Q: What does r²SCAN+rVV10 give for YBaKBr$_6$ (P$\bar{3}$1c, no. 163)?
A: The electron mass (in the ab plane) is 2.5 m_e and the electron mass (along c) is 13 m_e.

Q: What does r2SCAN give for CuZrSc (I4mm, no. 107)?
A: The width of hyperbolic range is 0.00 eV and the mean interband ε2 from 800 to 2500 nm is 40.

Task: estimate the PBEsol result for GaRuAl (Pmmm, no. 47).
Answer: lowest optical phonon at the zone centre (negative if imaginary) 150.4 cm⁻¹, electron-phonon coupling constant λ 0.353 and electrons' mean free path at 300 K 12.91 nm

Q: What does r²SCAN+U give for VNp$_2$Ba$_3$O$_9$ (Cc, no. 9)?
A: The sizes of spin moments (with spin-orbit coupling, V) is 1.49 μB and the net spin moment (with spin-orbit coupling) is 1.02 μB per formula unit.

Q: What does r2SCAN give for Ru$_3$La$_2$Ge (R$\bar{3}$m, no. 166)?
A: The bulk modulus is 136 GPa.

Q: What does the study of a defect (r²SCAN, against HSE06's band edges) give for interstitial Zn in Al4GeO8 (C2/m)?
A: The defect's formation energy in mid-gap, under the growth that favours it is 1.94 eV and the interstitial's formation energy in mid-gap, from its element is 0.98 eV.

Q: What does r2SCAN give for the (0001) surface of Ba4Sr8Ca (R-3m) (ending in Ba over Sr, Sr, Sr, Ba and Sr)?
A: The tensile surface stress averaged over directions is 0.3 N/m.

Q: What does r2SCAN give for AlMgB$_4$ (Pbam, no. 55)?
A: The states at the Fermi level per eV per atom of its element (Al 3p) is 0.046 and the states at the Fermi level per eV per atom of its element (B 2p) is 0.097.

Task: estimate the r2SCAN result for AuPt$_2$Mo (P4/mmm, no. 123).
Answer: shear modulus 71.1 GPa, Young's modulus 193 GPa, Poisson ratio 0.36, density 17.9 g/cm³, hydrostatic bulk modulus 227 GPa and universal anisotropy index 0.34

Task: estimate the revTPSS result for L12 FePt3 (Pm-3m).
Answer: formation energy -0.2 eV per atom
When it is measured, the formation enthalpy is -0.2145 eV/atom (high-temperature direct synthesis calorimetry).

Q: What does r2SCAN give for Sc5TiAu4 (P4/mmm)?
A: The field gradient Vzz (Ti) is 1.47 ×10²¹ V/m², the field gradient's asymmetry (Ti) is 0.00, the quadrupole coupling size (Ti) is 8.78 MHz and the highest NQR line (Ti) is 1.88 MHz.

Task: estimate the r²SCAN+rVV10 result for a stack of two LaBr$_2$ monolayers.
Answer: work of separation 0.193 J/m², shear stiffness 10.6 GPa/nm and gap between the layers' outermost nuclei 3.090 Å

Task: estimate the r2SCAN result for InIr$_2$RhB (P4/mmm, no. 123).
Answer: permittivity at 633 nm (ε1) 8.2 and permittivity at 633 nm (ε2) 30

Q: What does r2SCAN give for CrAgGeSe$_3$ (Cmcm, no. 63)?
A: The mean Bader charge (Ag) is 0.26 e, the mean Bader charge (Cr) is 1.27 e, the mean Bader charge (Ge) is 0.68 e and the mean Bader charge (Se) is -0.74 e.

Q: What does HSE06 give for h-BN (P6$_3$/mmc, no. 194)?
A: The computed band gap is 4.9 eV.
In the lab, it shows a band gap of 6.0 eV (hexagonal, direct).

Task: estimate the r²SCAN+U, at the ground state's structure result for YNaCs$_2$Br$_6$ (P2$_1$/c, no. 14).
Answer: estimated depth of Ce³⁺'s 5d level below the conduction band 1.15 eV

Task: estimate the r²SCAN+rVV10 shifted to the HSE06 gap result for NpHAt$_2$ (R3m, no. 160).
Answer: refractive index at long wavelengths 2.38, electronic permittivity 5.68, refractive index at 589 nm 2.51, birefringence at long wavelengths 0.026, birefringence at 589 nm 0.028 and Abbe number 13

Q: What does HSE06 give for interstitial Al in amorphous ZrO2 (remark: this method missed its lab check; a learned potential made the glass; only 2 of 6 sites gave a value)?
A: The standard deviation over sites of the vertical level above valence band (charge +2 to +3) is 0.57 eV.

Task: estimate the r²SCAN+rVV10 with HSE06 band edges result for Br on Se's site in ZrSe3 (P21/m) (site 2e at 0.74 0.25 0.45) (remark: further charges may be stable).
Answer: transition level above valence band (+1/0) 1.00 eV and transition level below conduction band (+1/0) 0.04 eV

Q: What does r²SCAN+rVV10 give for SnZrSeS$_3$ (Pmn2$_1$, no. 31)?
A: The bulk modulus is 34 GPa.

Task: estimate the r²SCAN+rVV10 result for Ca$_4$DyO$_{10}$B$_3$ (Cm, no. 8).
Answer: volume 12 Å³ per atom

Q: What does r2SCAN give for CuLaC (C2/m, no. 12)?
A: The interband ε2 (0.5 eV) is 56, the interband ε2 (0.75 eV) is 30, the interband ε2 (1 eV) is 23, the interband ε2 (1.25 eV) is 18, the interband ε2 (1.5 eV) is 14 and the interband ε2 (2 eV) is 9.1.

Q: What does r2SCAN give for IrAlScO$_6$ (P$\bar{3}$1c, no. 163)?
A: The mean electron effective mass is 7.70 electron masses.

Q: What does r2SCAN give for Al2S3 (Fddd)?
A: The electrons per atom (filled shells, Al 3p) is 1.7, the electrons per atom (filled shells, S 3p) is 4.7 and the band centre from the valence band top (filled shells, S 3p) is -2.56 eV.

Task: estimate the HSE06 result for La$_2$SH$_4$ (R$\bar{3}$m, no. 166) (with the lattice vectors of Ac$_2$SH$_4$).
Answer: computed smallest direct gap 2.978 eV

Task: estimate the MS1 result for a neutral In vacancy (site 3 of 6) in a sheet of In6Ga2TeSe7 (32-atom cell).
Answer: work function 5.5 eV

Q: What does r2SCAN give for a random substitutional alloy of Y$_{0.5}$Zr$_{0.5}$B$_2$ (P6/mmm, no. 191)?
A: The formation energy is -0.8 eV per atom.

Q: What does r2SCAN give for Cd(NO3)(OH) (P21/c)?
A: The electrons per atom (filled shells, Cd 4d) is 10, the band centre from the valence band top (filled shells, Cd 4d) is -5.94 eV, the electrons per atom (filled shells, N 2p) is 1.8, the band centre from the valence band top (filled shells, N 2p) is -7.73 eV, the electrons per atom (filled shells, H 1s) is 0.3 and the band centre from the valence band top (filled shells, H 1s) is -5.28 eV.

Q: What does SCAN give for Zn$_2$CaGe$_2$ (C2/m, no. 12) (remark: doubtful: it includes the strain energy of another functional's geometry)?
A: The formation energy is -0.4 eV per atom.

Task: estimate the PBEsol result for C11b Cr2Al (I4/mmm) (+0.5% uniaxial strain along [001]).
Answer: density of states within about 0.2 eV of the Fermi level 0.860 states/eV per atom, mean Fermi velocity 2.729 10⁵ m/s, energy relative to the unstrained cell 0.216 meV/atom and uniaxial stress, positive in tension 1.182 GPa

Q: What does r²SCAN+U give for Ta$_2$CrBa$_3$O$_9$ (C2/m, no. 12)?
A: The energy above hull is 14 meV/atom, the density is 7.68 g/cm³ and the formation energy with spin-orbit coupling is -3.213 eV/atom.

Q: What does r2SCAN give for Rh$_7$Mo (Fm$\bar{3}$m, no. 225)?
A: The plasma frequency is 6.79 eV, the rms Fermi velocity is 4.99 ×10⁵ m/s and the resistivity times mean free path is 5.75 ×10⁻¹⁶ Ω m².